Computed values

formula	symmetry	system	theory	average volume per atom [A^3/atom]	experimental value
HfPt₂Se₄Te₂	Cm, no. 8	+2% (001) biaxial strain	rev-vdW-DF2	24	-
Sr₂SnS₃F₂	Pnma, no. 62	-	RPBE	23	volume 20.79 Å³/atom (diffraction)
rubidium strontium bromide (RbSrBr₃)	Cmcm, no. 63	-	r²SCAN	37	-
ordered SnSe₀.₇₅S₀.₂₅	Pmn2₁, no. 31	-	r²SCAN+rVV10	27	-
calcium gold arsenide (CaAuAs)	Amm2, no. 38	-	HSE06	23	-
body-centered tetragonal In	-	[110] axis strained uniaxially by -0.8%	r²SCAN	26	unstrained In (I4/mmm): volume 25.49 Å³/atom (diffraction)
Al₈P₃As₄Sb	Pm, no. 6	-	GFN1-xTB (tight binding)	22	-
magnesium phosphide (MgP₂)	I4₁22, no. 98	-	PBEsol	21	-
Ag-Au-Zn compound Ag₂Au₄Zn₃	C2/m, no. 12	-	r²SCAN	16	-
CsH2I3	P-1	-	r²SCAN+rVV10	35	-
Ru₀.₇₅Ta₁.₂₅O₅	C2/c, no. 15	random mixed crystal	r²SCAN	12	-
C3H7FeN2O2S	P-1	-	r²SCAN+rVV10	10	volume 11.21 Å³/atom (273 K, diffraction)
hafnium tantalum nitride (HfTa₂N)	P4/nmm, no. 129	-	r²SCAN	15	-
Ti6Ge2Si	P-62m	-	r²SCAN	16	-
zirconium rhodium silicide (Zr₄RhSi)	I422, no. 97	-	r²SCAN	19	-
strontium carbide (Sr₂C₃)	I-43d, no. 220	-	r²SCAN	18	-
CaZn₂S₂Te	P3m1, no. 156	-	PET-MAD-S 1.6+D3(BJ) (machine-learned potential)	26	-
ruthenium oxide (RuO₄)	C2/c, no. 15	-1% (100) biaxial strain	PET-OMAD-S+D3(BJ) (machine-learned potential)	15	-
Ba-Pd-Hg-Ga compound BaPdHgGa	R3m, no. 160	-	WC	25	-
V-Ni compound VNi₅	C2/m, no. 12	-	r²SCAN	11	-
Sr-Pd-Al compound Sr₂Pd₃Al₅	Ibam, no. 72	-	r²SCAN	20	-